DFT results

formula, space group, case, method, remark, result, measured
Ge3Ho3Rh2, Cmcm, -, r2SCAN+rVV10, 4f levels left out, calculated band gap 0.00 eV, -
Mo2O11Ta2, R-3m, -, r2SCAN+rVV10, -, hole mass in the heaviest direction 17.18 mₑ; holes' distance to the next band at their edge 0.04 eV; complexity factor of the electrons 2.1, -
RhSi2Tc, P2_1, -, DFT (LDA), -, reflectance at 58.4 nm by TDDFT 27.6 %; reflectance at 30.4 nm by TDDFT 0.78 %; depth of absorption at 58.4 nm by TDDFT 8.9 nm; depth of absorption at 30.4 nm by TDDFT 17.1 nm, -
Be4Co, P-3m1, -, DFT-r2SCAN, -, density 3.59 g/cm³; energy above competing phases 227 meV/atom; cohesive energy 3.94 eV/atom; states at Fermi level 0.39 per eV per atom, -
CaCd2Sb2, P-3m1, -, DFT-PBEsol, -, bulk modulus 45 GPa, -
PtRb2S2, Immm, -, DFT-HSE06, -, formation energy -1.05 eV per atom, -
B1 NZr, -, -, DFT-PBE, -, "density of states within about 0.2 eV of the Fermi level 0.337 states/eV per atom; mean Fermi velocity 10.10 10⁵ m/s; Drude plasma energy (mean over directions) 8.715 eV; resistivity times mean free path, ρλ (mean over directions) 6.683 10⁻¹⁶ Ω m²", "NZr (Fm-3m): plasma energy = 8.07 eV (film, 295 K, Drude-Lorentz fit to published optical spectra)"
AlNbO4, Cmc21, -, r2SCAN+rVV10, -, density 4.35 g/cm³; energy above competing phases 47 meV/atom; cohesive energy 6.74 eV/atom, -
CuKSe, P6_3/mmc, -, "HSE06, on the structure from r2SCAN+rVV10, of the electrons alone, at long wavelengths", -, refractive index in HSE06 2.291; birefringence in HSE06 0.559, -
InSeTeTl, Cm, -, DFT-HSE06, -, calculated least direct gap 2.00 eV, -
InTe, Fm-3m, (311) face, DFT-PBE, -, surface energy 0.23 J/m², -
C2K2Pd, P-3m1, -, "an independent-particle absorption spectrum (r2SCAN+rVV10, shifted to HSE06's gap)", -, birefringence at 589 nm 1.366; refractive index at 589 nm 2.63; calculated height of the onset of absorption above the band gap 0.03 eV, -